Calculated properties

Task: estimate the r2SCAN meta-GGA result for Au3 Rh1 Zn7 [Cmcm, #63].
Answer: unscreened plasma frequency 5.72 eV, Fermi-surface rms average of vF 8.42 ×10⁵ m/s, figure of merit ρ0λ 13.4 ×10⁻¹⁶ Ω m², minimum plasma energy ħω_p 5.45 eV, maximum Drude plasma frequency 6.21 eV and electrical resistivity times electron mean free path (ρ·λ) for transport along the best axis 10.7 ×10⁻¹⁶ Ω m²

Q: What does r2SCAN meta-GGA give for Ir2 Nb1 Zn1 [I4/mmm, #139]?
A: The reflectivity (450 nm) is 53 %, the reflectivity (550 nm) is 53 %, the reflectivity (633 nm) is 54 % and the reflectivity (650 nm) is 54 %.

Task: estimate the r²SCAN+rVV10 result for CsK2ZrCl8 [P2/m].
Answer: separation of the two highest valence bands in the VBM spin channel 1.07 eV

Task: estimate the r²SCAN+rVV10 result for Pb2 Se1 Sn1 Te3 Zn1 [Pm, #6].
Answer: calculated bandgap energy 0.53 eV

Task: estimate the r2SCAN meta-GGA result for a (20-1)-oriented As1 Sc5 Se5 surface [C2/m, #12].
Answer: E_surf 0.58 J/m²

Q: What does PET-OMAD-S (machine-learned potential) give for ScCu2Al3 [P6/mmm]?
A: The E_f is -0.36 eV/atom.

Q: What does r2SCAN meta-GGA give for Cu1 Pt2 Sn1 [Pmmn, #59]?
A: The reflectivity (450 nm) is 45 %, the reflectivity (550 nm) is 50 %, the reflectivity (633 nm) is 55 % and the reflectivity (650 nm) is 56 %.

Q: What does r2SCAN meta-GGA give for Au5 Ga2 Zn2 [C2/m, #12]?
A: The interband contribution to ε2 at 3 eV is 8.3 and the interband contribution to ε2 at 5 eV is 4.7.

Q: What does r2SCAN meta-GGA give for Ba2 In1 Tl1 [Amm2, #38]?
A: The total DOS at the Fermi energy calculated with SOC is 0.28 per eV per atom.

Task: estimate the r2SCAN meta-GGA result for Ba5Ga5Bi [P-6m2].
Answer: reflection dip wavelength λ_dip 520 nm and reflectivity at the bottom of the spectral dip 46 %

Task: estimate the r²SCAN+U result for Cu1 O24 P6 Sn2 Ti3 [P1, #1].
Answer: calculated Eg^dir 2.24 eV and calculated band gap in the presence of spin-orbit coupling 2.22 eV

Task: estimate the r2SCAN meta-GGA result for Al8 La3 Pd3 [C2/m, #12].
Answer: single-crystal elastic constant C44 55.7 GPa, single-crystal elastic constant C55 31.7 GPa, single-crystal elastic constant C66 40.3 GPa, single-crystal elastic constant C15 -12.6 GPa, single-crystal elastic constant C25 -15.0 GPa and single-crystal elastic constant C35 16.8 GPa

Q: What does GFN1-xTB (tight binding) give for C1 Ge1 Si4 [Imm2, #44]?
A: The density of states within about 0.4 eV of the Fermi energy is 0.083 states/eV per atom.

Task: estimate the r2SCAN meta-GGA result for scandium monosulfide [R3m, #160].
Answer: cell volume per atom 17.9 Å^3/atom
Experiment gives ScS (Fm-3m) a volume of 17.23 Å³/atom (diffraction).

Task: estimate the r²SCAN+rVV10 result for yttrium(III) selenide [P2_1/m, #11].
Answer: energy spacing of the two uppermost valence bands 0.09 eV

Q: What does r2SCAN meta-GGA give for IrPt [R-3m] (remark: metallic, and in good metals electrons carry most of the heat)?
A: The B/G is 2.60, the longitudinal wave velocity is 4.68 km/s, the shear sound velocity is 2.36 km/s, the average sound velocity is 2.65 km/s, the Debye temperature is 321 K and the minimum lattice thermal conductivity is 0.87 W/(m·K).